At the r²SCAN level, SrCa2Sn4 intermetallic [C2/c, no. 15] shows a convex hull distance ΔE_hull of 73 meV atom⁻¹, a cohesive energy Ec of 3.33 eV per atom, a density of states at the Fermi energy of 0.20 per eV per atom, an unrenormalised electronic heat capacity coefficient of 3.22 mJ/(mol K²), a ρ of 4.99 g/cm3 and a formation energy with SOC of -0.615 eV per atom. At the r²SCAN level, YSi2 [P6/mmm] shows a 300 K volume of 19.53 A^3/atom, a density ρ at room temperature of 4.11 g/cm3, a B_static of 90 GPa, a bulk modulus K at T = 0 K of 87 GPa, a bulk modulus K at room temperature of 82 GPa and an isobaric heat capacity at room temperature of 73.2 J/(mol K). Experimentally, it has a volume of 17.53 Å³/atom (diffraction) and a density of 4.265 g/cm³ (hexagonal, X-ray). According to PBEsol+DMFT, ordered NiTe0.25S0.75 [Pm, no. 6] (in the unit cell of Be4TeS3) has a Sommerfeld constant of 4.576 mJ/(mol K²). According to GGA-PBEsol, IrCuAl6 intermetallic [P4/mmm, no. 123] has a lowest optical phonon frequency at Γ (imaginary shown as negative) of 82.84 1/cm, an αV/3 (300 K) of 16.64 ppm/°C, an average Grüneisen parameter at room temperature of 2.506, an isobaric heat capacity Cp at room temperature of 189.04 J/(mol K) and a standard entropy at 298.15 K of 233.12 J/(mol K). According to r²SCAN, NiRuGa2 [P4/mmm] has a convex hull distance ΔE_hull of 10 meV atom⁻¹, a cohesive energy Ec of 4.55 eV per atom, a density of states at the Fermi energy of 0.34 per eV per atom, an unrenormalised electronic heat capacity coefficient of 3.20 mJ/(mol K²) and a ρ of 9.73 g/cm3. At the a learned potential, quasi-harmonic to first order, at constant pressure, on a structure that the potential relaxed and DFT didn't level, Ti2Cu2B3 (titanium copper boride) [Cmcm, no. 63] shows a MLIP-predicted specific heat at constant pressure at room temperature of 126.7 J/(mol K). According to r²SCAN, Sc5Co2AgIn2 intermetallic [P4/mbm, no. 127] has a convex hull distance ΔE_hull of 119 meV atom⁻¹, a cohesive energy Ec of 4.04 eV per atom, a density of states at the Fermi energy of 0.51 per eV per atom, an unrenormalised electronic heat capacity coefficient of 12.1 mJ/(mol K²) and a ρ of 5.77 g/cm3. According to r²SCAN, Cs3HfF8 (cesium hafnium fluoride) [I-42m, no. 121] has a convex hull distance ΔE_hull of 56 meV atom⁻¹, a cohesive energy Ec of 4.53 eV per atom, a density of states at the Fermi energy of 0.86 per eV per atom, an unrenormalised electronic heat capacity coefficient of 24.4 mJ/(mol K²), a ρ of 5.03 g/cm3 and a formation energy with SOC of -3.244 eV per atom. According to r²SCAN, VAl10 intermetallic [Fd-3m, no. 227] has a convex hull distance ΔE_hull of 25 meV atom⁻¹, a cohesive energy Ec of 3.79 eV per atom, a density of states at the Fermi energy of 0.40 per eV per atom, an unrenormalised electronic heat capacity coefficient of 10.4 mJ/(mol K²) and a ρ of 2.89 g/cm3. Measurements on it find a Sommerfeld coefficient of 19 mJ/(mol K²) (linear term fitted together with an Einstein term, below 5 K, low-temperature heat capacity) and a density of 2.79 g/cm³ (pycnometric). At the a learned potential, harmonic, at constant volume, without any electrons' part, on a structure that the potential relaxed and DFT didn't level, ScZr3MoTc7 intermetallic [P3m1, no. 156] shows a constant-volume heat capacity CV at 298 K (MLIP, harmonic approximation) of 282 J/(mol K). At the r²SCAN level, Co2 Ge1 La1 P1 [I4mm, no. 107] shows a convex hull distance ΔE_hull of 0.0 meV atom⁻¹, a cohesive energy Ec of 4.90 eV per atom, a density of states at the Fermi energy of 0.51 per eV per atom, an unrenormalised electronic heat capacity coefficient of 6.05 mJ/(mol K²) and a ρ of 7.33 g/cm3. According to PBEsol+DMFT, TaCo6Al intermetallic [P4/mmm, no. 123] has a Sommerfeld constant of 56.104 mJ/(mol K²). According to r²SCAN, NiPt2In4 intermetallic [R-3m, no. 166] has a convex hull distance ΔE_hull of 118 meV atom⁻¹, a cohesive energy Ec of 4.06 eV per atom, a density of states at the Fermi energy of 0.52 per eV per atom, an unrenormalised electronic heat capacity coefficient of 8.54 mJ/(mol K²), a ρ of 10.61 g/cm3 and a formation energy with SOC of -0.389 eV per atom. At the r²SCAN level, YMgPdAu intermetallic [F-43m, no. 216] shows a convex hull distance ΔE_hull of 46 meV atom⁻¹, a cohesive energy Ec of 4.13 eV per atom, a density of states at the Fermi energy of 0.57 per eV per atom, an unrenormalised electronic heat capacity coefficient of 5.40 mJ/(mol K²), a ρ of 8.76 g/cm3 and a formation energy with SOC of -0.801 eV per atom. At the PBEsol+DMFT level, IrCo5 intermetallic [P-62m, no. 189] shows a Sommerfeld constant of 68.22 mJ/(mol K²). According to r²SCAN, ordered Sr0.25Ca0.75Mg [P4/mmm, no. 123] has a convex hull distance ΔE_hull of 35 meV atom⁻¹, a cohesive energy Ec of 1.93 eV per atom, a density of states at the Fermi energy of 0.84 per eV per atom, an unrenormalised electronic heat capacity coefficient of 3.98 mJ/(mol K²) and a ρ of 1.94 g/cm3. According to r²SCAN, Sr8Fe3N8 (strontium iron nitride) [C2/m, no. 12] has a convex hull distance ΔE_hull of 13 meV atom⁻¹, a cohesive energy Ec of 4.29 eV per atom, a density of states at the Fermi energy of 0.19 per eV per atom, an unrenormalised electronic heat capacity coefficient of 8.7 mJ/(mol K²) and a ρ of 4.56 g/cm3. According to r2SCAN+rVV10, Ta2NiSe7 [C2/m] has a convex hull distance ΔE_hull of 10 meV atom⁻¹, a cohesive energy Ec of 4.75 eV per atom, a density of states at the Fermi energy of 0.12 per eV per atom, an unrenormalised electronic heat capacity coefficient of 2.7 mJ/(mol K²), a ρ of 7.48 g/cm3 and a formation energy with SOC of -0.694 eV per atom. At the PBEsol+DMFT level, MnAl5 intermetallic [P-62m, no. 189] (+0.5% equibiaxial strain in (0001)) shows a Sommerfeld constant of 6.654 mJ/(mol K²). At the PBEsol+DMFT level, FeIr3 intermetallic [Pm-3m, no. 221] (remark: not the ground state) shows a Sommerfeld constant of 14.612 mJ/(mol K²). According to r²SCAN, Ge1 Rh2 Si1 Sr1 [I4mm, no. 107] has a convex hull distance ΔE_hull of 0.0 meV atom⁻¹, a cohesive energy Ec of 5.17 eV per atom, a density of states at the Fermi energy of 0.26 per eV per atom, an unrenormalised electronic heat capacity coefficient of 3.10 mJ/(mol K²) and a ρ of 7.07 g/cm3. According to r²SCAN, ScHfGa2 intermetallic [Amm2, no. 38] has a convex hull distance ΔE_hull of 24 meV atom⁻¹, a cohesive energy Ec of 4.64 eV per atom, a density of states at the Fermi energy of 0.61 per eV per atom, an unrenormalised electronic heat capacity coefficient of 5.72 mJ/(mol K²), a ρ of 7.89 g/cm3 and a formation energy with SOC of -0.619 eV per atom. According to r2SCAN+rVV10, Sr2InN [P21/m] has a convex hull distance ΔE_hull of 81 meV atom⁻¹, a cohesive energy Ec of 3.45 eV per atom, a density of states at the Fermi energy of 0.26 per eV per atom, an unrenormalised electronic heat capacity coefficient of 2.44 mJ/(mol K²) and a ρ of 4.64 g/cm3. According to r²SCAN, V7As4 (vanadium arsenide) [C2/m, no. 12] has a convex hull distance ΔE_hull of 55 meV atom⁻¹, a cohesive energy Ec of 4.55 eV per atom, a density of states at the Fermi energy of 0.65 per eV per atom, an unrenormalised electronic heat capacity coefficient of 16.7 mJ/(mol K²) and a ρ of 6.89 g/cm3. According to r2SCAN+U+rVV10, RbNiBr3 (rubidium nickel bromide) [P6_3/mmc, no. 194] has a CV,m at 50 K of 65.5 J/(mol K), a CV,m at 100 K of 101.0 J/(mol K), a CV,m at 200 K of 117.5 J/(mol K), a CV,m at 298 K of 121.5 J/(mol K), a CV,m at 600 K of 124.0 J/(mol K) and a CV,m at 1000 K of 124.5 J/(mol K). At the r2SCAN+rVV10 level, Nb3SbTe3 [P63/m] shows a convex hull distance ΔE_hull of 8 meV atom⁻¹, a cohesive energy Ec of 4.88 eV per atom, a density of states at the Fermi energy of 0.32 per eV per atom, an unrenormalised electronic heat capacity coefficient of 5.32 mJ/(mol K²), a ρ of 7.25 g/cm3 and a formation energy with SOC of -0.500 eV per atom. At the PBEsol+DMFT level, the (001) surface of NbIr intermetallic [P2_1/m, no. 11] (film 14.6 angstroms in thickness) shows a Sommerfeld constant of 3.870 mJ/(mol K²). According to r²SCAN, B1 K2 O8 P2 [I-42d, no. 122] has a convex hull distance ΔE_hull of 60 meV atom⁻¹, a cohesive energy Ec of 5.20 eV per atom, a density of states at the Fermi energy of 0.74 per eV per atom, an unrenormalised electronic heat capacity coefficient of 22.8 mJ/(mol K²) and a ρ of 2.43 g/cm3. At the r²SCAN level, Zr4CuSi4 (zirconium copper silicide) [C2/m, no. 12] shows a convex hull distance ΔE_hull of 0.0 meV atom⁻¹, a cohesive energy Ec of 5.93 eV per atom, a density of states at the Fermi energy of 0.36 per eV per atom, an unrenormalised electronic heat capacity coefficient of 7.74 mJ/(mol K²) and a ρ of 5.89 g/cm3. At the r2SCAN+DMFT at 600 K with a fixed double counting level, Co2VAl intermetallic [Fm-3m, no. 225] shows a magnetic-ion contribution to the states at the poorer edge of the DMFT gap (0 if there is no gap or a wide band sets it) of 0.00 % and an electronic heat capacity coefficient by DMFT of 31.56 mJ/(mol K²). According to r²SCAN, Ba3Pd4Ga4 intermetallic [I-43m, no. 217] has a convex hull distance ΔE_hull of 60 meV atom⁻¹, a cohesive energy Ec of 3.74 eV per atom, a density of states at the Fermi energy of 0.57 per eV per atom, an unrenormalised electronic heat capacity coefficient of 14.9 mJ/(mol K²) and a ρ of 7.14 g/cm3. According to r2SCAN+rVV10, amorphous In2O3-HfO2-SnO2 (43.5 mol% HfO2 and 11.6 mol% SnO2, balance In2O3) (remark: a learned potential made the glass) has a S_vib(300 K) of 2.62 k_B per atom and a phonon zero-point energy of 62.6 meV atom⁻¹.